cubic RbMgH$_3$, carriers: holes
functional: PBEsol, with the gap widened to HSE06's
electronic dielectric constant with a scissor shift to the HSE06 band gap: 3.5
static dielectric constant with the band gap corrected to the HSE06 value: 9.2

O6 Si2 Zr1 (space group C222), (001) in-plane biaxial strain of +2.4%
functional: PBEsol
ΔE vs. the undeformed cell: 5.842 meV atom⁻¹
mean in-plane stress σ$_∥$ (positive = tensile): 2.335 GPa

B1 In2 Pd6 (space group P$\bar{3}$m1)
functional: r2SCAN
ρ$_{calc}$: 10.70 g/cm³
decomposition energy ΔE$_d$ (compound minus competing phases): 29 meV atom⁻¹
cohesive energy per atom: 4.45 eV atom⁻¹
D(E$_F$): 0.28 per eV per atom

nickeline (NiAs), +0.75% strain applied along the [0001] axis
functional: PBEsol
volume: 13.9 A^3/atom
observed: unstrained NiAs (P63/mmc): volume = 14.07 Å³/atom (diffraction)

K3Co2F7 (space group I4/mmm)
functional: r2SCAN
calculated energy band gap: 1.41 eV

Br2 Cs5 F11 Zr2 (space group I4/mmm)
functional: r2SCAN
ρ$_{calc}$: 3.76 g/cm³
decomposition energy ΔE$_d$ (compound minus competing phases): 51 meV atom⁻¹
cohesive energy per atom: 4.72 eV atom⁻¹

Eu3 F5 H1 (space group Imm2)
functional: r2SCAN
ρ$_{calc}$: 6.31 g/cm³
decomposition energy ΔE$_d$ (compound minus competing phases): 7 meV atom⁻¹
cohesive energy per atom: 4.99 eV atom⁻¹

Zr2Sn2C (space group P63/mmc)
functional: r2SCAN
ρ$_{calc}$: 7.24 g/cm³
cohesive energy per atom: 5.75 eV atom⁻¹
D(E$_F$): 0.249 per eV per atom